Calculated properties

r2SCAN predicts that CaCu2SiO4 in I-42m has a density of 4.637 g/cm³, a mean distance to the nearest neighbour of 1.837 Å, a lattice constant a of 5.060 Å, a lattice constant c of 7.253 Å and a mean distance from the O site to its 3 nearest neighbours of 1.912 Å. r2SCAN predicts that AuRuTa2 in P4/mmm has a density of 16.49 g/cm³, an energy above competing phases of 124 meV/atom, a cohesive energy of 6.57 eV/atom and a states at Fermi level of 0.95 per eV per atom. r2SCAN gives Pd4CaAs2 in P42/mnm a density of 8.44 g/cm³, an energy above competing phases of -6 meV/atom, a cohesive energy of 4.16 eV/atom and a states at Fermi level of 0.47 per eV per atom. r2SCAN predicts that IrRuO3 in P-1 has a density of 10.34 g/cm³, an energy above competing phases of 117 meV/atom, a cohesive energy of 5.28 eV/atom and a states at Fermi level of 0.48 per eV per atom. r2SCAN predicts that AlDyGe in Cmcm has a density of 7.23 g/cm³, an energy above competing phases of -32 meV/atom and a states at Fermi level of 0.26 per eV per atom. PBEsol predicts that NbWCo6 in P-3m1 has a density of 11.58 g/cm³, a mean distance to the nearest neighbour of 2.449 Å, a lattice constant a of 5.066 Å, a lattice constant c of 8.131 Å and a mean distance from the Co site to its 12 nearest neighbours of 2.513 Å. rev-vdW-DF2 predicts that Ba2CaCu2Si2 in R-3m has a density of 4.20 g/cm³, an energy above competing phases of 26 meV/atom and a states at Fermi level of 0.64 per eV per atom. r2SCAN gives CuGa3P2Se2 in P-4m2 a density of 4.87 g/cm³, an energy above competing phases of 8 meV/atom and a cohesive energy of 3.57 eV/atom. r2SCAN predicts that V8Bi7CaO32 in P1 (ISPIN = 1) has a density of 6.35 g/cm³ and a cohesive energy of 5.22 eV/atom. r2SCAN predicts that GaTiY in P4/nmm has a density of 5.24 g/cm³. r2SCAN+D3(BJ) predicts that OsAs6O12 in R-3 has a density of 5.136 g/cm³, a mean distance to the nearest neighbour of 1.811 Å, a lattice constant a of 10.14 Å, a lattice constant c of 9.066 Å and a mean distance from the As site to its 7 nearest neighbours of 2.496 Å. r2SCAN predicts that Re2MoNaO6 in P-1 has a density of 8.31 g/cm³, an energy above competing phases of 50 meV/atom and a cohesive energy of 5.67 eV/atom. r2SCAN+U predicts that Tl2Ni2O7 in C2 has a density of 6.44 g/cm³ and an energy above competing phases of 177 meV/atom. r2SCAN gives Mo3Ge2 in Pnma a density of 9.11 g/cm³, an energy above competing phases of 170 meV/atom, a cohesive energy of 4.91 eV/atom and a states at Fermi level of 0.75 per eV per atom. r2SCAN+rVV10 predicts that a-Hf0.81Si0.19OxNy (N/(N+O) = 0.32) (remark: a learned potential made the glass) has a density of 8.655 g/cm³, a Young's modulus of 152.126 GPa, a mean coordination of the cations of 5.705, a mean bond length of 2.070 Å and a formation energy of -2.895 eV/atom. LDA predicts that CaHf7C4N4 in R3m has a density of 12.22 g/cm³, an energy above competing phases of 79 meV/atom and a states at Fermi level of 0.15 per eV per atom. r2SCAN predicts that Tb2Fe12P7 in Pm has a density of 7.41 g/cm³, an energy above competing phases of 35 meV/atom and a states at Fermi level of 0.47 per eV per atom. r2SCAN+U predicts that VMnCuO4 in Cmcm has a density of 4.76 g/cm³ and an energy above competing phases of 9 meV/atom. As measured, TiPt3 (Pm-3m) has a = 3.89 Å (L1_2). r2SCAN predicts that L12 TiPt3 in Pm-3m has a density of 17.44 g/cm³, a mean distance to the nearest neighbour of 2.772 Å, a lattice constant a of 3.921 Å and a mean distance from Pt to its 12 nearest neighbours of 2.772 Å. r2SCAN gives TiAu4In in Pmmm a density of 14.7 g/cm³. r2SCAN predicts that RuGe2 in C2/m has a density of 8.76 g/cm³, an energy above competing phases of 46 meV/atom, a cohesive energy of 4.91 eV/atom and a states at Fermi level of 0.16 per eV per atom. Experimentally, InAg3 (Pm-3m) has a = 4.144 Å (diffraction). PBEsol gives alpha′-InAg3 a density of 10.26 g/cm³, a mean distance to the nearest neighbour of 2.927 Å, a lattice constant a of 4.140 Å and a mean distance from the In site to its 12 nearest neighbours of 2.927 Å. r2SCAN predicts that PbAs3 in C2/m has a density of 6.89 g/cm³, an energy above competing phases of 60 meV/atom, a cohesive energy of 2.84 eV/atom and a states at Fermi level of 0.14 per eV per atom. r2SCAN gives ErPdSb in F-43m a density of 9.49 g/cm³ and an energy above competing phases of -165 meV/atom. As measured, CaTe (B1, Fm-3m) has a density of 4.33 g/cm³. As measured, CaTe (Fm-3m) has a cohesive energy of 662 kJ/mol (heats of formation). r2SCAN predicts that CaTe in F-43m has a density of 3.14 g/cm³, an energy above competing phases of 282 meV/atom and a cohesive energy of 3.82 eV/atom. r2SCAN gives RhYCa2O6 in P21/c a density of 4.82 g/cm³. As measured, HfB (orthorhombic, Pnma) has a density of 12.19 g/cm³. r2SCAN predicts that B27 HfB (ISPIN = 1) has a density of 12.17 g/cm³, a cohesive energy of 7.07 eV/atom and a states at Fermi level of 0.371 per eV per atom. r2SCAN gives NiCaAs in I41md a density of 5.06 g/cm³, an energy above competing phases of 6 meV/atom, a cohesive energy of 4.10 eV/atom and a states at Fermi level of 0.47 per eV per atom. r2SCAN+U predicts that MoSn2O6 in P321 has a density of 6.72 g/cm³. r2SCAN+rVV10 gives SnY2Se in I41/amd a density of 5.78 g/cm³, an energy above competing phases of 2 meV/atom, a cohesive energy of 5.22 eV/atom and a states at Fermi level of 0.17 per eV per atom. r2SCAN gives NaAgC2N2 in C2/c a density of 2.95 g/cm³. r2SCAN predicts that SrBa2Sb2AsP3 in Cm has a density of 4.847 g/cm³, a mean distance to the nearest neighbour of 2.759 Å, a lattice constant a of 16.25 Å, a lattice constant b of 4.666 Å, a lattice constant c of 7.073 Å and a β of the conventional cell of 98.69 °.